Calculated properties

orthorhombic RbSnBr2Cl (Pnma, #62)
functional: r2SCAN+rVV10
formation energy per atom: -1.45 eV per atom

monoclinic Sc3NiCuSi (P21/m, #11)
functional: r2SCAN
formation energy per atom: -0.53 eV per atom

tetragonal UPt2GaSi (P4/nmm, #129)
functional: PBEsol
formation energy per atom: -0.69 eV per atom

orthorhombic TiTaW2 (Cmm2, #35)
functional: PBEsol+SOC
remark: doubtful: it includes the strain energy of another functional's geometry
formation energy per atom: -0.01 eV per atom

cubic ScPtZnAl (F-43m, #216)
functional: r2SCAN
formation energy per atom: -0.85 eV per atom

AuAl (P213)
functional: PBE
formation energy per atom: -0.33 eV per atom
lab value: AuAl (β): formation enthalpy = -77.4 kJ/mol

demicheleite-(Cl) (BiSCl)
functional: r2SCAN+rVV10
formation energy per atom: -0.82 eV per atom
lab value: formation enthalpy = -207.5 kJ/mol (powder, 298 K, decomposition pressure measurements)

vacancy-ordered double perovskite Cs2HfI6
functional: PBE
formation energy per atom: -1.27 eV per atom

rhombohedral ordered K0.5Li0.5CoO2 (R-3m, #166)
functional: PBEsol
formation energy per atom: -1.38 eV per atom

rhombohedral MgSc6S8 (R3m, #160)
functional: r2SCAN
formation energy per atom: -2.11 eV per atom

rhombohedral NaTaWB6 (R-3m, #166)
functional: r2SCAN
formation energy per atom: -0.38 eV per atom

NaCrTiO4 (P2/m)
functional: LDA
formation energy per atom: -2.64 eV per atom